Simulation summary

Formula  Space group  System  Theory  Remark  Result  expt.
orthorhombic Mg7SiN6  Ibam  -  DFT (r2SCAN)  -  lattice vibrational entropy at 50 K 4 J/(mol K); lattice vibrational entropy at 100 K 32 J/(mol K); lattice vibrational entropy at 200 K 120 J/(mol K); lattice vibrational entropy at 298 K 207 J/(mol K); lattice vibrational entropy at 600 K 410 J/(mol K); lattice vibrational entropy at 1000 K 578 J/(mol K)  -
AgPdBr5  C2/c  -  r2SCAN+rVV10  -  energy above the hull (EAH) 42 meV atom⁻¹; cohesive energy 2.45 eV atom⁻¹; electronic DOS g(EF) 0.37 per eV per atom; band value of the electronic specific heat coefficient 6.09 mJ/(mol K²); density 5.41 g/cm3  -
monoclinic Nb2PdSn intermetallic  P2_1/m  -  DFT (r2SCAN)  -  energy above the hull (EAH) 41 meV atom⁻¹; cohesive energy 5.35 eV atom⁻¹; electronic DOS g(EF) 0.55 per eV per atom; band value of the electronic specific heat coefficient 5.16 mJ/(mol K²); density 9.36 g/cm3; formation energy with SOC -0.288 eV atom⁻¹  -
hexagonal Be5Zr intermetallic  P6/mmm  -  PET-OMAD-S (machine-learned potential)  -  lowest zone-center optical phonon frequency (negative if imaginary) 270.8 cm⁻¹; mean linear thermal expansivity at 300 K 9.525 10⁻⁶/K; mode-averaged Grüneisen parameter at T = 300 K 1.150; constant-pressure heat capacity at 300 K 105.18 J/(mol K); entropy at 298.15 K 81.24 J/(mol K)  -
orthorhombic Ca3Tl5 intermetallic  Cmcm  -  DFT (r2SCAN)  -  energy above the hull (EAH) 1 meV atom⁻¹; cohesive energy 2.49 eV atom⁻¹; electronic DOS g(EF) 0.40 per eV per atom; band value of the electronic specific heat coefficient 7.52 mJ/(mol K²); density 8.30 g/cm3; formation energy with SOC -0.464 eV atom⁻¹  -
glassy germanium-tellurium-selenium (35 at.% Ge, 50 at.% Te and 15 at.% Se)  -  -  r2SCAN+rVV10  a learned potential made the glass  vibrational entropy (300 K) 5.42 k_B per atom; phonon zero-point energy 22.2 meV atom⁻¹  -
ScCo4In  F-43m  -  DFT (r2SCAN)  -  energy above the hull (EAH) 7 meV atom⁻¹; cohesive energy 4.40 eV atom⁻¹; electronic DOS g(EF) 1.07 per eV per atom; band value of the electronic specific heat coefficient 15.12 mJ/(mol K²); density 7.90 g/cm3  -
rhombohedral Ca2AsI  R-3m  element: Ca  r2SCAN, harmonic  -  first phonon band gap edge ratio from r2SCAN (upper/lower, 1 when there is no gap) 1.07; E_ZPE (r2SCAN) 24.7 meV atom⁻¹; r2SCAN phonon entropy Sph(298 K) 158.4 J/(mol K); Ca phonon band center from r2SCAN 163 cm⁻¹; Ca-sublattice mean force constant at the r2SCAN level 68 N/m; RMS displacement of Ca along one axis at 0 K (r2SCAN) 0.0545 angstrom  -
orthorhombic Sc3Hf2TaRu6 intermetallic  Cmmm  -  PBEsol+DMFT  -  Sommerfeld coefficient 8.78 mJ/(mol K²)  -
Y3MgN  Pmmm  -  DFT (r2SCAN)  -  energy above the hull (EAH) 72 meV atom⁻¹; cohesive energy 4.53 eV atom⁻¹; electronic DOS g(EF) 0.61 per eV per atom; band value of the electronic specific heat coefficient 7.15 mJ/(mol K²); density 4.27 g/cm3  -
LaNi2P2  I4/mmm  -1% biaxial strain in the (001) plane  PBEsol+DMFT  -  Sommerfeld coefficient 6.950 mJ/(mol K²)  LaNi2P2 (I4/mmm): Sommerfeld coefficient 7.4 mJ/(mol K²) (at low temperatures, from the heat capacity, on a polycrystal)
tetragonal NbAu3 intermetallic  P4/mmm  -  PBEsol+DMFT  -  Sommerfeld coefficient 6.148 mJ/(mol K²)  -
trigonal PtGa2V2Te7 (platinum gallium vanadium telluride)  P3m1  -  r2SCAN+D4, harmonic, at constant volume  -  Cv (r2SCAN, harmonic, T = 298 K) 287 J/(mol K)  -
tetragonal Ti2Cd intermetallic  I4/mmm  -  PBEsol+DMFT  -  Sommerfeld coefficient 6.255 mJ/(mol K²)  -
trigonal Li17Ag3Sn6 intermetallic  P31m  -  DFT (r2SCAN)  -  energy above the hull (EAH) 13 meV atom⁻¹; cohesive energy 2.50 eV atom⁻¹; electronic DOS g(EF) 0.25 per eV per atom; band value of the electronic specific heat coefficient 15.6 mJ/(mol K²); density 4.02 g/cm3; formation energy with SOC -0.383 eV atom⁻¹  -
orthorhombic AgMnCrS4 (silver manganese chromium sulfide)  Imma  -  DFT (r2SCAN)  -  heat capacity at 50 K and constant volume 32.2 J/(mol K); heat capacity at 100 K and constant volume 82.6 J/(mol K); heat capacity at 200 K and constant volume 137.9 J/(mol K); heat capacity at 298 K and constant volume 156.1 J/(mol K); heat capacity at 600 K and constant volume 169.4 J/(mol K); heat capacity at 1000 K and constant volume 172.9 J/(mol K)  -
cubic V4Fe7RhSi4 (vanadium iron rhodium silicide)  P-43m  -  PBEsol+DMFT  -  Sommerfeld coefficient 103.50 mJ/(mol K²)  -
monoclinic Y2Sc4Si6O21  C2/m  -  r2SCAN, quasi-harmonic to first order, at constant pressure, with the electrons' part, if any  -  r2SCAN isobaric heat capacity at 300 K 554 J/(mol K)  -
AgSnTeSe  R-3m  -  r2SCAN+rVV10  -  energy above the hull (EAH) 72 meV atom⁻¹; cohesive energy 3.17 eV atom⁻¹; electronic DOS g(EF) 0.29 per eV per atom; band value of the electronic specific heat coefficient 2.72 mJ/(mol K²); density 6.72 g/cm3; formation energy with SOC -0.206 eV atom⁻¹  -
LaTi3O7  P21/m  -  r2SCAN+U  -  lattice vibrational entropy at 50 K 12 J/(mol K); lattice vibrational entropy at 100 K 46 J/(mol K); lattice vibrational entropy at 200 K 130 J/(mol K); lattice vibrational entropy at 298 K 206 J/(mol K); lattice vibrational entropy at 600 K 371 J/(mol K); lattice vibrational entropy at 1000 K 505 J/(mol K)  -
Mo3Rh  Pm-3n  -  PET-OMAD-S (machine-learned potential)  -  lowest zone-center optical phonon frequency (negative if imaginary) 103.9 cm⁻¹; mean linear thermal expansivity at 300 K 7.743 10⁻⁶/K; mode-averaged Grüneisen parameter at T = 300 K 2.310; constant-pressure heat capacity at 300 K 96.16 J/(mol K); entropy at 298.15 K 135.72 J/(mol K)  -
Gd2Ti2O5Te2  I4/mmm  -  r2SCAN+rVV10  -  energy above the hull (EAH) 49 meV atom⁻¹; cohesive energy 6.35 eV atom⁻¹; electronic DOS g(EF) 0.16 per eV per atom; band value of the electronic specific heat coefficient 4.2 mJ/(mol K²); density 6.24 g/cm3; formation energy with SOC -2.924 eV atom⁻¹  -
Zn2AlCr3Se8  R-3m  -  DFT (r2SCAN)  -  heat capacity at 50 K and constant volume 85 J/(mol K); heat capacity at 100 K and constant volume 207 J/(mol K); heat capacity at 200 K and constant volume 300 J/(mol K); heat capacity at 298 K and constant volume 325 J/(mol K); heat capacity at 600 K and constant volume 343 J/(mol K); heat capacity at 1000 K and constant volume 347 J/(mol K)  -
rhombohedral Mn3Sn2S2 (manganese tin sulfide)  R-3m  -  DFT (r2SCAN)  -  energy above the hull (EAH) 239 meV atom⁻¹; cohesive energy 3.58 eV atom⁻¹; electronic DOS g(EF) 0.45 per eV per atom; band value of the electronic specific heat coefficient 7.35 mJ/(mol K²); density 5.70 g/cm3; formation energy with SOC -0.414 eV atom⁻¹  -
monoclinic lanthanum niobate (LaNbO4)  P2/c  -  DFT (r2SCAN)  -  lowest zone-center optical phonon frequency (negative if imaginary) 112.4 cm⁻¹; mean linear thermal expansivity at 300 K 7.460 10⁻⁶/K; mode-averaged Grüneisen parameter at T = 300 K 1.345; constant-pressure heat capacity at 300 K 117.66 J/(mol K); entropy at 298.15 K 121.32 J/(mol K)  LaNbO4 (C2/c): linear thermal expansion coefficient 16 10⁻⁶/K (polycrystal, 100% dense, 323 to 773 K, dilatometry)
tetragonal Ni5GaAs (nickel gallium arsenide)  P4/mmm  -  PBEsol+DMFT  -  Sommerfeld coefficient 3.507 mJ/(mol K²)  -
glassy Si-Zr-Zn-O (cation ratio Si:Zr:Zn = 66:23:11)  -  -  r2SCAN+rVV10  a learned potential made the glass  vibrational entropy (300 K) 1.96 k_B per atom; phonon zero-point energy 92.1 meV atom⁻¹  -
triclinic Ba2(C3O3N3)(OCN)  P-1  -  DFT (r2SCAN)  -  heat capacity at 50 K and constant volume 56 J/(mol K); heat capacity at 100 K and constant volume 113 J/(mol K); heat capacity at 200 K and constant volume 169 J/(mol K); heat capacity at 298 K and constant volume 207 J/(mol K); heat capacity at 600 K and constant volume 279 J/(mol K); heat capacity at 1000 K and constant volume 316 J/(mol K)  -
calcite-type manganese(II) carbonate (MnCO3)  -  -  r2SCAN+U  -  heat capacity at 50 K and constant volume 11.5 J/(mol K); heat capacity at 100 K and constant volume 36.5 J/(mol K); heat capacity at 200 K and constant volume 64.0 J/(mol K); heat capacity at 298 K and constant volume 79.0 J/(mol K); heat capacity at 600 K and constant volume 103.5 J/(mol K); heat capacity at 1000 K and constant volume 115.0 J/(mol K)  heat capacity 81.5 J/(mol K) (298 K)
orthorhombic Ca2MgAg intermetallic  Amm2  -  DFT (r2SCAN)  -  energy above the hull (EAH) 74 meV atom⁻¹; cohesive energy 2.33 eV atom⁻¹; electronic DOS g(EF) 0.70 per eV per atom; band value of the electronic specific heat coefficient 6.64 mJ/(mol K²); density 2.96 g/cm3  -
cubic Hf12Re3Ir49 intermetallic  Fm-3m  -  r2SCAN, harmonic  -  first phonon band gap edge ratio from r2SCAN (upper/lower, 1 when there is no gap) 1; E_ZPE (r2SCAN) 26.7 meV atom⁻¹; r2SCAN phonon entropy Sph(298 K) 2259 J/(mol K)  -
NiPtSe2  Pnnm  -  PBEsol+DMFT  -  Sommerfeld coefficient 7.656 mJ/(mol K²)  -